In experiments on C6Cl2N4S2 (P21/c) at ambient pressure, the volume is 15.53 Å³/atom (293 K, diffraction). r2SCAN+D3(BJ)-ATM gives C6Cl2N4S2 (space group P21/c) (at 4 GPa) a volume per atom of 13.1 Å^3/atom.
r2SCAN gives MnRhPtGa (space group Pmmm) a volume per atom of 14.2 Å^3/atom.
TPSS predicts that Mg₂AuNi (space group P4/mmm) has a volume per atom of 15.8 Å^3/atom.
r2SCAN+rVV10 gives SrCa₂PuTe₄ (space group P2/m) a volume per atom of 33.2 Å^3/atom.
r2SCAN predicts that Ti2Ta8Ir (space group C2/m) has a volume per atom of 17.3 Å^3/atom.
optB88-vdW predicts that BaMnP (space group P4/nmm) has a volume per atom of 24.4 Å^3/atom.
r2SCAN gives Sc₆RhZn₂ (space group Immm) a volume per atom of 20.3 Å^3/atom.
r2SCAN predicts that Lu₃ZnN (space group Pm3̄m) has a volume per atom of 19.6 Å^3/atom.
In experiments on Cu2HgSnSe4 (I-42m), the volume is 24.25 Å³/atom (diffraction). GAM predicts that stannite-type Cu₂HgSnSe₄ has a volume per atom of 27.4 Å^3/atom.
PBEsol predicts that CrRh₄ (space group I4/m) (-2% isotropic strain within the (001) plane) has a volume per atom of 12.9 Å^3/atom.
TPSS predicts that AuB (space group I4/mmm) has a volume per atom of 14.4 Å^3/atom.
r2SCAN gives Nb3N (space group Pnma) a volume per atom of 15.1 Å^3/atom.
MACE-MPA-0 (machine-learned potential) predicts that Mn3Al2Sn (space group P-3m1) has a volume per atom of 14.6 Å^3/atom.
Measurements on C18H14O2S2 (P-1) find a volume of 10.94 Å³/atom (293 K, diffraction). r2SCAN+D3(BJ)-ATM predicts that C₁₈H₁₄O₂S₂ (space group P1̄) has a volume per atom of 10.3 Å^3/atom.
r2SCAN predicts that Au₄Ni (space group I4/mmm) has a volume per atom of 16.1 Å^3/atom.
r2SCAN+U predicts that KSrMoF₆ (space group P3̄1c) has a volume per atom of 18.0 Å^3/atom.